Formula & Symmetry & System & Method & Volume per atom [Å³/atom] & observed \\
\hline
orthorhombic Th2Zr3Pt3 & Cmcm, orthorhombic & - & r²SCAN & 22.6 & - \\
NbMoSb & I4/mmm & - & r²SCAN & 19.8 & - \\
YZr3B8 & P6/mmm & - & PET-OMAD-S (machine-learned potential) & 10.5 & - \\
monoclinic Hf2TiS6 & C2/m, monoclinic & - & r2SCAN+D3(BJ) & 21.2 & - \\
AuPSe4 & P42/mcm & - & r2SCAN+rVV10 & 32.5 & - \\
tetragonal SrIrSi & P4/nmm, tetragonal & - & r²SCAN & 24.7 & - \\
orthorhombic K2LiBP2 & Immm, orthorhombic & - & r2SCAN+rVV10 & 25.3 & - \\
vacancy-ordered double perovskite potassium hexabromopalladate & - & - & r²SCAN & 30.6 & - \\
trigonal cadmium metaarsenate & P-31m, trigonal & ε_[0001] = +0.75%, uniaxial & PET-OMAD-S (machine-learned potential) & 11.4 & unstrained CdAs2O6 (P-31m): volume 10.91 Å³/atom (293 K, diffraction) \\
gallium(III) antimonide & - & at 2 GPa & MS2 & 27.5 & - \\
In3B3N5P & P-6m2 & - & rev-vdW-DF2 & 14.4 & - \\
monoclinic Pb2GaNbO6 & Cm, monoclinic & - & r2SCAN+rVV10 & 13.0 & - \\